| Formula | Symmetry | Case | Theory | Remark | Result | expt. |
|---|---|---|---|---|---|---|
| InAlO3 | R3m | -2.4% equibiaxial strain in (0001) | PBEsol on HSE06 bands + SOC | - | electron mobility at 300 K (mean over directions) 324.5 cm²/(V s); electron mobility at 300 K (in the strained plane, on average) 330.1 cm²/(V s); electron mobility at 300 K (normal to the strained plane) 313.2 cm²/(V s) | - |
| CaPtAl | Cmcm | - | DFT-r2SCAN | - | density 7.14 g/cm³; energy above competing phases 62 meV/atom; cohesive energy 4.76 eV/atom; states at Fermi level 0.46 per eV per atom | - |
| CaCu5 | P6/mmm | - | DFT-PBEsol | - | resistivity from phonons at 300 K (in the basal plane) 6.880 μΩ cm; electron-phonon coupling constant λ 0.198; electrons' mean free path at 300 K 16.83 nm | - |
| MnPSe3 | R-3 | - | RPBE | not the ground state | density of states within about 0.2 eV of the Fermi level 0.386 states/eV per atom; spin polarisation near the Fermi level 45.06 %; largest spin moment on one atom 4.012 μB | ordered moment = 4.67 μB (for Mn, give or take 0.15, at 15 K, by neutron total scattering, on a powder) |
| RbCoCrF6 | C2/m | - | r2SCAN+U | - | net magnetic moment 0.00 μB per atom | - |
| antiferroelectric KCN | - | - | DFT-PBE | - | net magnetic moment 0.00 μB per atom | - |
| GaAl2As2Sb | I-4m2 | - | DFT-PBEsol | - | mean electron effective mass 0.07 electron masses | - |
| CaPtP | P63/mmc | - | PBEsol with the coupling to phonons | - | Sommerfeld coefficient γ 5.70 mJ/(mol K²) | - |